Pd5FeTe (space group P4/mmm) by DFT (r2SCAN) → formation energy -0.22 eV per atom
Au14MgGe (space group Amm2) by DFT (r2SCAN) → formation energy -0.05 eV per atom
ζ-Nb4C3 by DFT (PBEsol) → formation energy -0.65 eV per atom
Mo0.619Cr0.381Si2 (space group P6_222), random mixed crystal by DFT (r2SCAN) → formation energy -0.35 eV per atom
Zn2TcZr3 (space group P4/mmm) by DFT (r2SCAN) → formation energy -0.40 eV per atom
TaWNiAl (space group F-43m) by r²SCAN+rVV10 → formation energy -0.01 eV per atom
V4SiC3 (space group P6_3/mmc) by DFT (r2SCAN) → formation energy -0.56 eV per atom
In3Au3Pd2 (space group P-62m) by r²SCAN+rVV10 → formation energy -0.37 eV per atom
A15 AuNb3 by DFT (PBEsol) → formation energy -0.13 eV per atom
NiPd4 (space group Immm) by MACE-MPA-0 (machine-learned potential) → formation energy 0.03 eV per atom
ScCu4Sn (space group F-43m) by DFT (r2SCAN) → formation energy -0.20 eV per atom
Zn8S6SeTe (space group R3m) by DFT (PBEsol) → formation energy -0.72 eV per atom
C13H10Ag3As2NO5 (space group P-1) by r²SCAN+rVV10 → formation energy -0.17 eV per atom
Ga4Co3Mn (space group P4/mmm) by DFT (PBEsol) → formation energy -0.28 eV per atom
HfNiIr2 (space group P4/mmm) by DFT (r2SCAN) → formation energy -0.72 eV per atom
Cd3Zn2SeS4 (space group Cm) by DFT-LDA → formation energy -0.71 eV per atom
Ta4BS5 (space group C2/m) by DFT (r2SCAN) → formation energy -1.15 eV per atom
HfN (space group P-62m) by DFT (PBEsol) → formation energy -1.59 eV per atom [observed: HfN (Fm-3m): formation enthalpy = -374 kJ/mol (298 K)]
Hf6CP2 (space group P2_1/c) by DFT (r2SCAN) → formation energy -0.96 eV per atom
Zn0.622Pb0.378S (space group F-43m), random mixed crystal by DFT (r2SCAN) (remark: The cell didn't keep the structure that is given, since its atoms moved up to 1.4 Å from their sites and it was strained by 6%, so its values are those of a distorted form) → formation energy -0.72 eV per atom
AgHfGe (space group P-6m2) by PBEsol+SOC → formation energy -0.27 eV per atom
NbO5As (space group P2_12_12_1) by DFT (r2SCAN) → formation energy -2.10 eV per atom
NiCO3 (space group R-3c) by r²SCAN0 → formation energy -1.74 eV per atom [observed: formation enthalpy = -689.1 kJ/mol (single crystal, 298 K)]
PtNiRh10 (space group I4/mmm) by r²SCAN+rVV10 → formation energy 0.00 eV per atom